{"compound": "Na2PbMgO4", "space_group": "P2/m", "method": "HSE06", "calculated minimum direct band gap [eV]": 2.82, "calculated band gap including spin-orbit coupling [eV]": 2.73, "calculated direct gap Eg,dir with spin-orbit coupling included [eV]": 2.83}
{"compound": "TlGa3Cl8", "space_group": "C2/m", "method": "r2SCAN+rVV10", "calculated minimum direct band gap [eV]": 4.11, "calculated band gap including spin-orbit coupling [eV]": 3.95}
{"compound": "Rb3AsTeS3", "space_group": "Pnma", "method": "r2SCAN", "calculated minimum direct band gap [eV]": 1.94}
{"compound": "C10H14NO5P", "space_group": "P21", "method": "HSE06", "calculated minimum direct band gap [eV]": 5.05, "calculated band gap including spin-orbit coupling [eV]": 4.63}
{"compound": "AcMgOsO6", "space_group": "P312", "method": "HSE06", "calculated minimum direct band gap [eV]": 1.31}
{"compound": "CsYCd2Br8", "space_group": "C2/m", "method": "HSE06", "calculated minimum direct band gap [eV]": 3.96, "calculated band gap including spin-orbit coupling [eV]": 3.88}
{"compound": "ordered Mg0.25Zn0.75S", "space_group": "I-42m", "method": "HSE06", "calculated minimum direct band gap [eV]": 3.62, "calculated band gap including spin-orbit coupling [eV]": 3.60, "experiment": "Mg0.25Zn0.75S (alloy, P63mc): band gap 3.95 eV (film, 300 K, optical transmission)"}
{"compound": "Na2TlVBr6", "space_group": "P1", "method": "HSE06", "calculated minimum direct band gap [eV]": 2.26, "calculated band gap including spin-orbit coupling [eV]": 2.12}
{"compound": "AgTiF5", "space_group": "Immm", "method": "HSE06", "calculated minimum direct band gap [eV]": 3.45, "calculated band gap including spin-orbit coupling [eV]": 3.31}
{"compound": "Co3Mn(PO4)4", "space_group": "Pm", "method": "HSE06", "calculated minimum direct band gap [eV]": 2.34}
{"compound": "C15H17F2NO", "space_group": "P-1", "method": "HSE06", "calculated minimum direct band gap [eV]": 4.81, "calculated band gap including spin-orbit coupling [eV]": 4.62}
{"compound": "VF3", "space_group": "R-3c", "method": "HSE06", "calculated minimum direct band gap [eV]": 3.38, "ρ [g/cc]": 3.32, "energy relative to the most stable decomposition products [meV atom⁻¹]": -144, "experiment": "density 3360 kg/m³ (rhombohedral)"}